Computed values

r2SCAN gives Sr6(Te2O6)(TeO3)2Br4 (space group #12) an electrons per atom (filled shells, O 2p) of 5.1 and a band centre from the valence band top (filled shells, O 2p) of -2.16 eV.

r2SCAN+rVV10 gives I4/mcm SrS2(001) on F-43m CdSe(100) a work of separation of 1.52 J/m², a shortest distance across of 2.52 Å and an interface dipole of 0.315 eV.

r2SCAN+rVV10 gives a neutral Ag vacancy in Ba4Ag4Si2Te9 (space group Pbam) (site 4g at 0.23 0.12 0, Ag-rich) a defect formation energy of 0.05 eV.

r2SCAN0 gives bütschliite K2Ca(CO3)2 a computed least direct gap of 7.44 eV.

r2SCAN+rVV10 with HSE06 band edges gives Li at the Mg position (Li(Mg)) in BaMgTe2 (space group #62) (remark: further charges may be stable) a transition level above valence band (0/-1) of 0.42 eV and a transition level below conduction band (0/-1) of 1.53 eV.

HSE06+SOC predicts that hole carriers in SrCaTi2O6 (space group #26) has a highest power factor over relaxation time (300 K) of 31 ×10¹⁰ W/(m K² s), a highest power factor over relaxation time (600 K) of 56 ×10¹⁰ W/(m K² s) and a highest power factor over relaxation time (900 K) of 67 ×10¹⁰ W/(m K² s).

Experiment gives MgAl2O4 (Fd-3m) a volume of 9.45 Å³/atom (diffraction). SG4 predicts that magnesium aluminium oxide (space group #63) has a volume of 8.5 Å³/atom.

r2SCAN gives Zr4RhPd (space group P4/mcc) a mean Bader charge (Zr) of 0.89 e, a mean Bader charge (Rh) of -1.94 e and a mean Bader charge (Pd) of -1.63 e.

r2SCAN+rVV10 gives α2-Ti3Al (10-10) on trigonal MgI2 (0001) a shortest distance across of 2.89 Å and an interface dipole of 0.666 eV.

PBEsol ΔSCF, scaled to measurement predicts that chalcopyrite CaGeN2 has an estimated energy of Ce³⁺'s lowest 4f-5d absorption of 2.81 eV.

r2SCAN gives Pu2Rh2In (space group P4/mbm) a sizes of spin moments (with spin-orbit coupling, Pu) of 4.33 μB, a sizes of spin moments (with spin-orbit coupling, Rh) of 0.24 μB and a net spin moment (with spin-orbit coupling) of 9.23 μB per formula unit.

HSE06 predicts that Na2AgNpS4 (space group #10) has a computed least direct gap of 0.28 eV.